Computed values

formula & space group & case & functional & result & experiment \\
\hline
MgSnSb2O8 & C2/m & - & DD-PBE0 & calculated lowest direct band-gap energy E_dir 3.167 eV & - \\
Au2InAlS2Se2 & C2 & - & MVS & calculated lowest direct band-gap energy E_dir 2.772 eV & - \\
Ti2Sn3C5 & R3m & - & DD-RSH-CAM & calculated lowest direct band-gap energy E_dir 2.362 eV & - \\
HZO & I-4m2 & (001) plane strained biaxially by +1.5%, remaining dimensions unchanged & DFT (PBEsol) & calculated lowest direct band-gap energy E_dir 4.115 eV & - \\
Hg4P2BrCl & I-4 & - & DFT (PBEsol) & calculated lowest direct band-gap energy E_dir 0.557 eV & - \\
double perovskite K2LiScF6 & - & - & r2SCAN meta-GGA & calculated lowest direct band-gap energy E_dir 7.611 eV & - \\
WAlS4 & C2/m & - & HSE06 hybrid DFT & calculated lowest direct band-gap energy E_dir 1.120 eV & - \\
SbSeCl & P63mc & - & rev-vdW-DF2 & calculated lowest direct band-gap energy E_dir 0.878 eV & - \\
Ga2SeTe2 & Cc & - & GW (G0W0@r2SCAN) & calculated lowest direct band-gap energy E_dir 2.240 eV & Ga2SeTe2 (defect zincblende with ordered vacancy planes, F-43m): band gap 1.22 eV (optical transmission and reflectance) \\
SnSiO4 & Cmmm & - & QSGW & calculated lowest direct band-gap energy E_dir 5.610 eV & - \\
PoBiBr & P3m1 & +3% uniaxial strain along [11-20] & PBE0 & calculated lowest direct band-gap energy E_dir 1.629 eV; median energy of optical transitions 4.123 eV & - \\
C10H4N4S4 & P21/c & at 2 GPa & v2-sregTM & calculated lowest direct band-gap energy E_dir 1.708 eV & C10H4N4S4 (P21/c) at ambient pressure: optical gap 2.61 eV (powder, diffuse reflectance) \\
In7AlN8 & P3m1 & - & HSE06 hybrid DFT & calculated lowest direct band-gap energy E_dir 0.939 eV & - \\
Cs4BiPO5 & Cm & - & HSE06 hybrid DFT & calculated lowest direct band-gap energy E_dir 2.708 eV; median energy of optical transitions 8.600 eV & - \\
SbTeSe & C2/m & - & HSE06 hybrid DFT & calculated lowest direct band-gap energy E_dir 0.779 eV & - \\
GaAl2Sb3 & Cmc21 & - & B3LYP & calculated lowest direct band-gap energy E_dir 1.574 eV & - \\